Mn4FeAl5(103) slab (P4/mmm, no. 123) / RPBE / energy of nitrogen adsorption with the revised Perdew–Burke–Ernzerhof (RPBE) functional: -0.81 eV
BaRhIn2 (Cmcm, no. 63) / r2SCAN / L* (CIELAB colour): 75 / CIELAB a*: 4 / CIE b*: 4 / chroma in the CIE L*a*b* colour space: 6
cubic Xe(100)/cubic LuN(100) stack / r2SCAN+rVV10 / work of separation (WoS): 0.205 J m-2 / closest atomic contact across the interface: 3.61 Å / interface dipole Δ: -0.375 eV
BaBiO2I (Cmcm), (130) surface, ending in BaBiO2I over BaBiO2I, from the bulk band edges / r2SCAN / surface ionization potential: 5.3 eV
AgBiPdSe3 (P212121, no. 19) / r2SCAN+rVV10 / electron effective mass: 0.51 m_e
SrZnAsF (P4/nmm, no. 129), point defect Co_Zn / r2SCAN with HSE06 band edges / Franck–Condon shift for hole capture at charge -1: 0.29 eV / mean energy of the phonons coupled to hole capture by a centre of charge -1: 20 meV / lower-bound Huang-Rhys factor for capture of a hole by the defect with charge -1: 14.5
V2NiRh (P4/mmm, no. 123) / r2SCAN / calculated bandgap energy: 0.0 eV
Rb2NiFeS4 (Fddd) / r2SCAN / TC: 291 K / mean-field transition temperature TMF: 1150 K / paramagnetic Curie temperature θp: -578 K / bandwidth of spin-wave excitations: 312 meV / magnon stiffness: 477 meV Å² / exchange stiffness constant: 1.9 pJ/m
Ag5Os2Cl12 (P-1) / r2SCAN+rVV10 / density of states at the Fermi level with spin-orbit coupling: 0.31 per eV per atom
NiPd2Sn4 (Cm, no. 8), biaxially strained by -4.5% in the (010) plane, cell otherwise fixed / HSE06 / average DOS within approximately ±0.2 eV of the Fermi level: 0.284 states/eV per atom
BaIn2F8 (C2/m, no. 12), electrons as charge carriers / r2SCAN + spin-orbit coupling / thermoelectric power at 900 K and a carrier density of 1e+18 cm⁻³: -545 μV/K / thermoelectric power at 900 K and a carrier density of 1e+19 cm⁻³: -348 μV/K / thermoelectric power at 900 K and a carrier density of 1e+20 cm⁻³: -165 μV/K
Ga5P3Se2S (Pmm2, no. 25) / r2SCAN / electron effective mass along a: 0.17 m_e / electron effective mass along c: 0.27 m_e / conduction-band effective mass along b: 0.45 m_e
wurtzite AlN (P63mc), B on Al's site next to Be on Al's site / PBE0 (remark: the host may rearrange around B_Al–Be_Al(+1)) / pairing energy (> 0 is attractive) for B_Al^{•} + Be_Al^{×} → (B_Al–Be_Al)^{•}: 0.22 eV
3R-Nb2CS2, uniaxial [11-20] strain of +0.8% / r2SCAN+D3(BJ) / mean atomic volume: 16 Å³ per atom [expt.: unstrained Nb2CS2 (R-3m): volume = 15.76 Å³/atom (diffraction)]
Ag4ZnAl (Cmmm, no. 65) / r2SCAN / unscreened plasma energy of the conduction electrons: 8.31 eV / smallest principal value of unscreened ħω_p: 7.61 eV / Q_LSP (−ε′/ε″) at 633 nm: 2.5 / αs (opaque sample): 20 % / light transmittance τv of a 10 nm layer: 46 % / hyperbolic spectral bandwidth Δ(ħω): 0.00 eV
Ca2ZnP2 (Cmc21, no. 36) / HSE06 / calculated direct band gap: 2.01 eV
Ba3Pd2Bi4 (C2/m, no. 12) / r2SCAN+rVV10 / L* (CIELAB colour): 73 / CIELAB a*: 1 / CIE b*: 0.00 / chroma in the CIE L*a*b* colour space: 1
ordered BeCdS1.5Se0.5 (P3m1, no. 156) / r2SCAN / lowest zone-center optical phonon frequency (negative if imaginary): 37.66 cm-1 / mean phonon thermal conductivity κph at a temperature of 300 K: 4.528 W/(m·K) / lattice thermal conductivity perpendicular to the c axis at 300 K: 4.604 W/(m·K) / κL,c(300 K): 4.376 W/(m·K) / average lattice thermal conductivity of the isotopically pure crystal at 300 K: 4.622 W/(m·K)
Ag2ZnSnS4 (silver zinc tin sulfide) (I-4, no. 82) / r2SCAN / per cent change in a-axis length for a unit-cell volume change of 1 per cent: 0.30 / axial strain εc (%) at a volume strain of 1%: 0.41
ordered KSn0.5Ge0.5As0.5Sb0.25P0.25 (Pm, no. 6), superlattice with a 2 + 2 repeat / PBEsol (remark: doubtful: the gap is so narrow that the bands may be inverted) / hole eff. mass (directional harmonic avg.): 0.388 m_e
BaGaF5 (P212121, no. 19), point defect Mg_Ga / HSE06 (remark: further charges may be stable) / (+1/0) CTL above the VBM: 1.10 eV / (+1/0) CTL below the CBM: 7.44 eV / (0/-1) CTL above the VBM: 1.71 eV / (0/-1) CTL below the CBM: 6.83 eV
KBi2CuS4 (Cmc21, no. 36), point defect Ba_K / HSE06 / (+1/0) CTL above the VBM: 1.50 eV / (+1/0) CTL below the CBM: 0.00 eV
Na6OS2 (P-3m1, no. 164) / SevenNet-l3i5+D3(BJ) (machine-learned potential) / elastic stiffness coefficient c44: 26.97 GPa / Voigt-Reuss-Hill Poisson ratio ν_VRH: 0.234 / vL (polycrystal): 5.474 km/s / S-wave velocity of the polycrystalline material: 3.226 km/s / θD from the mean sound velocity: 407.0 K
cesium silver indium chloride double perovskite (Fm-3m, no. 225) / r2SCAN+rVV10 / formation enthalpy: -1.8 eV/atom